Calculated properties

| formula | symmetry | theory | atomic volume [Å³ per atom] | experimental value |
|---|---|---|---|---|
| BaNaSbSe3 | P2_1/c | r2SCAN+rVV10 | 30.1 | volume 30.18 Å³/atom (296 K, diffraction) |